Simulation summary

| Formula | Symmetry | Case | Theory | Static dielectric constant κ | experiment |
|---|---|---|---|---|---|
| Cs4KRb3Te4 | P-43m | - | PBEsol | 6.3 | - |
| As2 Ga1 K2 Na1 | Ibam | - | r2SCANh | 11.5 | - |
| beta-NaFeO2-type magnesium silicon nitride | - | +1.6% biaxial strain in the (001) plane, other dimensions held | r²SCAN | 8.8 | unstrained MgSiN2 (Pna21): static permittivity 10 (powder) |
| AgMnPO4 (silver manganese phosphate) | P-1 | - | r2SCAN+U and HSE06 | 12.5 | - |